First-principles data

With GGA-PBEsol, we obtain for MoN (P63/mmc) (+2.4% biaxial strain in the (11-20) plane) a frequency of the lowest Γ-point optical mode (negative values denote imaginary frequencies) of 96.90 cm⁻¹. Calculations on rhombohedral Zn3Sc2O6 (R3m) with PET-OMat-S (machine-learned potential) yield a frequency of the lowest Γ-point optical mode (negative values denote imaginary frequencies) of 63.68 cm⁻¹, a direction-averaged lattice contribution to the thermal conductivity at 300 K of 9.177 W/m-K, a phonon thermal conductivity perpendicular to the c-axis at 300 K of 10.44 W/m-K, a c-axis lattice thermal conductivity at 300 K of 6.657 W/m-K and an average lattice thermal conductivity of the isotopically pure crystal at 300 K of 9.365 W/m-K. Calculations on monoclinic In2O3 (C2/m) with GGA-PBEsol yield a frequency of the lowest Γ-point optical mode (negative values denote imaginary frequencies) of 63.56 cm⁻¹. Calculations on chalcopyrite AgAlSe2 (I-42d) (-2% uniaxial strain along [100]) with r²SCAN yield a frequency of the lowest Γ-point optical mode (negative values denote imaginary frequencies) of 25.82 cm⁻¹, a one-third of the trace of the high-frequency dielectric tensor of 6.112 and a n∞ (orientational average) of 2.472. In experiments on unstrained AgAlSe2 (chalcopyrite, I-42d), the refractive index is 2.47. Calculations on tetragonal Si3CGe2 (I-4m2) with HSE yield a frequency of the lowest Γ-point optical mode (negative values denote imaginary frequencies) of 97.24 cm⁻¹. With MACE-MPA-0 (machine-learned potential), we obtain for monoclinic La2ScLuO6 (Pm) a frequency of the lowest Γ-point optical mode (negative values denote imaginary frequencies) of 78.34 cm⁻¹. With HSE, we obtain for Mg2Mn2SeTe3 (P-4m2) (remark: not the ground state) a frequency of the lowest Γ-point optical mode (negative values denote imaginary frequencies) of 43.34 cm⁻¹. Calculations on hexagonal BaNiO3 (P63mc) with GGA-PBEsol yield a frequency of the lowest Γ-point optical mode (negative values denote imaginary frequencies) of 40.64 cm⁻¹. With PET-MAD-S 1.6 (machine-learned potential), we obtain for orthorhombic CdHgSTe (Pmm2) ((001) plane strained biaxially by -0.8%) a frequency of the lowest Γ-point optical mode (negative values denote imaginary frequencies) of 16.53 cm⁻¹. With PET-OMat-S (machine-learned potential), we obtain for tetragonal Zn3SnS4 (I-42m) a frequency of the lowest Γ-point optical mode (negative values denote imaginary frequencies) of 18.88 cm⁻¹. Calculations on monoclinic C14H8S6 (P21/c) (under 3 GPa) with HSE06+D3(BJ) (remark: doubtful: the cell isn't fully relaxed) yield a frequency of the lowest Γ-point optical mode (negative values denote imaginary frequencies) of 20.70 cm⁻¹. With GGA-PBEsol, we obtain for BaGeF4 (Amm2) a frequency of the lowest Γ-point optical mode (negative values denote imaginary frequencies) of 72.64 cm⁻¹, a one-third of the trace of the high-frequency dielectric tensor of 2.668 and a n∞ (orientational average) of 1.633. With r²SCAN, we obtain for trigonal MgZn2Se3 (P31m) a frequency of the lowest Γ-point optical mode (negative values denote imaginary frequencies) of 55.31 cm⁻¹, a direction-averaged lattice contribution to the thermal conductivity at 300 K of 10.95 W/m-K, a phonon thermal conductivity perpendicular to the c-axis at 300 K of 10.89 W/m-K, a c-axis lattice thermal conductivity at 300 K of 11.07 W/m-K and an average lattice thermal conductivity of the isotopically pure crystal at 300 K of 11.46 W/m-K. Experimentally, MgZn2Se3 (alloy, P63mc) has a thermal conductivity of 2.287 W/(m K) (295 K, photopyroelectric calorimetry). With GGA-PBEsol, we obtain for orthorhombic In3AlP2Sb2 (Pmm2) a frequency of the lowest Γ-point optical mode (negative values denote imaginary frequencies) of 32.94 cm⁻¹. With r²SCAN, we obtain for hexagonal MoP (ε_[1-100] = +1.6%, uniaxial) a frequency of the lowest Γ-point optical mode (negative values denote imaginary frequencies) of 391.8 cm⁻¹. With GGA-PBEsol, we obtain for orthorhombic HfZrCoNi (Amm2) ((001) plane strained biaxially by +1%) a frequency of the lowest Γ-point optical mode (negative values denote imaginary frequencies) of 112.8 cm⁻¹. Calculations on tetragonal Rb4SSe (P4/mmm) ((001) plane strained biaxially by +1%) with r²SCAN yield a frequency of the lowest Γ-point optical mode (negative values denote imaginary frequencies) of 48.17 cm⁻¹, a one-third of the trace of the high-frequency dielectric tensor of 3.037, a n∞ (orientational average) of 1.743 and a Δn (ne − no) of 0.000. With r²SCAN, we obtain for trigonal BaMg5P4 (P-3m1) (ε_[1-100] = +2.25%, uniaxial) a frequency of the lowest Γ-point optical mode (negative values denote imaginary frequencies) of 69.09 cm⁻¹, a one-third of the trace of the high-frequency dielectric tensor of 7.683 and a n∞ (orientational average) of 2.772. Calculations on rhombohedral Ni2PtAg3Bi6 (R-3) ((0001) plane strained biaxially by +1%) with GGA-PBEsol yield a frequency of the lowest Γ-point optical mode (negative values denote imaginary frequencies) of 53.83 cm⁻¹. Calculations on orthorhombic Mg3MoP4 (Pmn21) (ε_[100] = -1%, uniaxial) with GGA-PBEsol yield a frequency of the lowest Γ-point optical mode (negative values denote imaginary frequencies) of 43.70 cm⁻¹. With r²SCAN, we obtain for tetragonal GaAl4Sb5 (I-4m2) a frequency of the lowest Γ-point optical mode (negative values denote imaginary frequencies) of 50.92 cm⁻¹. Calculations on tetragonal Sn4GeTe5 (I4) (strained +1.12% in shear between [100] and [001]) with PET-OMat-S (machine-learned potential) yield a frequency of the lowest Γ-point optical mode (negative values denote imaginary frequencies) of 37.25 cm⁻¹. Calculations on cubic Mg3ZnO (Pm-3m) with GGA-PBEsol yield a frequency of the lowest Γ-point optical mode (negative values denote imaginary frequencies) of 147.6 cm⁻¹. With SevenNet-0 (machine-learned potential), we obtain for tetragonal Sc4SbS4 (I4/m) a frequency of the lowest Γ-point optical mode (negative values denote imaginary frequencies) of 70.83 cm⁻¹. With GFN1-xTB (tight binding), we obtain for monoclinic Ga4NP2As (Cm) a frequency of the lowest Γ-point optical mode (negative values denote imaginary frequencies) of 61.60 cm⁻¹. With PET-MAD-S 1.6 (machine-learned potential), we obtain for tetragonal ZrMo3Ge2 (I4mm) (remark: doubtful: it relaxed to a cell whose proportions differ from the given one's by over 8%) a frequency of the lowest Γ-point optical mode (negative values denote imaginary frequencies) of 92.42 cm⁻¹. With GGA-PBEsol, we obtain for monoclinic AuAlS2 (P2/c) (+2.25% axial strain along [001] at fixed cross-section) a frequency of the lowest Γ-point optical mode (negative values denote imaginary frequencies) of 46.75 cm⁻¹. Calculations on hexagonal LuAlSn (P-6m2) with r²SCAN yield a frequency of the lowest Γ-point optical mode (negative values denote imaginary frequencies) of 80.72 cm⁻¹. With GGA-PBEsol, we obtain for tetragonal Nb4VRu (P4/mmm) a frequency of the lowest Γ-point optical mode (negative values denote imaginary frequencies) of 82.69 cm⁻¹, a phonon contribution to the basal-plane electrical resistivity at 300 K of 13.51 μΩ·cm, a phonon-limited electrical resistivity ρc at 300 K of 24.74 μΩ·cm, an EPC constant λ of 0.571 and an electron MFP at 300 K of 5.458 nm. With GGA-PBEsol, we obtain for tetragonal BeAl2SiN4 (I-42m) a frequency of the lowest Γ-point optical mode (negative values denote imaginary frequencies) of 367.6 cm⁻¹, a one-third of the trace of the high-frequency dielectric tensor of 4.629, a direction-averaged lattice contribution to the thermal conductivity at 300 K of 110.5 W/m-K, a phonon thermal conductivity perpendicular to the c-axis at 300 K of 105.8 W/m-K, an average lattice thermal conductivity of the isotopically pure crystal at 300 K of 111.8 W/m-K and a n∞ (orientational average) of 2.151. With PET-OMat-S (machine-learned potential), we obtain for monoclinic BiAsTe3 (P21/m) a frequency of the lowest Γ-point optical mode (negative values denote imaginary frequencies) of 21.11 cm⁻¹. With LDA, we obtain for cubic Mg7In (Fm-3m) a frequency of the lowest Γ-point optical mode (negative values denote imaginary frequencies) of 89.53 cm⁻¹.